Computed values

When monoclinic zinc palladium scandium oxide (ZnPdScO$_4$) [C2/c] is calculated with r2SCAN meta-GGA, the S$_{vib}$ at 50 K is 7.0 J/(mol K), the S$_{vib}$ at 100 K is 30.1 J/(mol K), the S$_{vib}$ at 200 K is 84.7 J/(mol K), the S$_{vib}$ at 298 K is 134.4 J/(mol K), the S$_{vib}$ at 600 K is 240.8 J/(mol K) and the S$_{vib}$ at 1000 K is 326.2 J/(mol K). When Mg5Au4Al4 [I4/m] is calculated with r2SCAN meta-GGA, the energy above the convex hull is 61 meV per atom, the cohesive energy E$_c$ is 3.24 eV/atom, the electronic density of states at the Fermi level N(E$_F$) is 0.30 per eV per atom, the bare Sommerfeld coefficient is 9.2 mJ/(mol K²), the crystal density is 7.08 g/cm3 and the formation enthalpy with spin-orbit coupling is -0.450 eV/atom. When triclinic intermetallic NbPd$_4$Pt$_2$ [P1] is calculated with r2SCAN meta-GGA, the energy above the convex hull is 95 meV per atom, the cohesive energy E$_c$ is 5.21 eV/atom, the electronic density of states at the Fermi level N(E$_F$) is 0.60 per eV per atom, the bare Sommerfeld coefficient is 9.87 mJ/(mol K²), the crystal density is 13.99 g/cm3 and the formation enthalpy with spin-orbit coupling is -0.317 eV/atom. We ran PBEsol+DMFT on ThCr2Si2-type BaPd2As2 [I4/mmm] (at 4.5 GPa) and found that its γ is 4.735 mJ/(mol K²). In the lab, BaPd2As2 (I4/mmm) shows a Sommerfeld coefficient of 6.1 mJ/(mol K²) (by heat capacity, on single crystals). When trigonal barium calcium antimonide (BaCa$_2$Sb$_2$) [P-3m1] is calculated with r2SCAN meta-GGA, the min. optical phonon freq. at Γ (imag. as negative) is 72.27 cm^-1, the α$_V$/3 (300 K) is 12.60 ppm/K, the α$_{⊥c}$(300 K) is 11.19 ppm/K, the linear thermal expansion coefficient parallel to the c axis at 300 K is 15.43 ppm/K, the mean Gruneisen parameter ⟨γ⟩ (300 K) is 1.160 and the C$_p$ at 300 K is 122.55 J/(mol K). When tetragonal intermetallic La$_2$AuAl [P4/mmm] is calculated with r2SCAN meta-GGA, the energy above the convex hull is 80 meV per atom, the cohesive energy E$_c$ is 4.32 eV/atom, the electronic density of states at the Fermi level N(E$_F$) is 0.79 per eV per atom, the bare Sommerfeld coefficient is 7.48 mJ/(mol K²), the crystal density is 7.62 g/cm3 and the formation enthalpy with spin-orbit coupling is -0.608 eV/atom. We ran r2SCAN meta-GGA on tetragonal niobium phosphide (Nb$_3$P) [I-4] and found that its energy above the convex hull is 28 meV per atom, its cohesive energy E$_c$ is 6.37 eV/atom, its electronic density of states at the Fermi level N(E$_F$) is 0.65 per eV per atom, its bare Sommerfeld coefficient is 6.12 mJ/(mol K²) and its crystal density is 7.80 g/cm3. As measured, Nb3P (P42/n) has a density of 7.875 g/cm³ (X-ray). We ran r2SCAN meta-GGA on rhombohedral cesium zirconium phosphate (CsZr2(PO4)3) [R-3c] and found that its S$_{vib}$ at 50 K is 32 J/(mol K), its S$_{vib}$ at 100 K is 99 J/(mol K), its S$_{vib}$ at 200 K is 229 J/(mol K), its S$_{vib}$ at 298 K is 337 J/(mol K), its S$_{vib}$ at 600 K is 580 J/(mol K) and its S$_{vib}$ at 1000 K is 788 J/(mol K). When tetragonal ordered Hf$_{0.5}$Ti$_{0.5}$Sn$_2$ [I422] is calculated with PBEsol+DMFT, the γ is 4.743 mJ/(mol K²). We ran r2SCAN meta-GGA on tetragonal intermetallic Sr$_2$Pd$_3$Zn$_4$Al [P-4m2] and found that its energy above the convex hull is 75 meV per atom, its cohesive energy E$_c$ is 3.04 eV/atom, its electronic density of states at the Fermi level N(E$_F$) is 0.41 per eV per atom, its bare Sommerfeld coefficient is 9.7 mJ/(mol K²) and its crystal density is 6.56 g/cm3. We ran r2SCAN meta-GGA on monoclinic intermetallic Sr$_8$In$_2$Ga [C2/m] and found that its energy above the convex hull is 4 meV per atom, its cohesive energy E$_c$ is 2.34 eV/atom, its electronic density of states at the Fermi level N(E$_F$) is 0.28 per eV per atom, its bare Sommerfeld coefficient is 7.4 mJ/(mol K²) and its crystal density is 3.75 g/cm3. When AlAsTe [Pca21] is calculated with r2SCAN meta-GGA, the S$_{vib}$ at 50 K is 10.2 J/(mol K), the S$_{vib}$ at 100 K is 33.3 J/(mol K), the S$_{vib}$ at 200 K is 72.6 J/(mol K), the S$_{vib}$ at 298 K is 99.6 J/(mol K), the S$_{vib}$ at 600 K is 150.0 J/(mol K) and the S$_{vib}$ at 1000 K is 187.8 J/(mol K).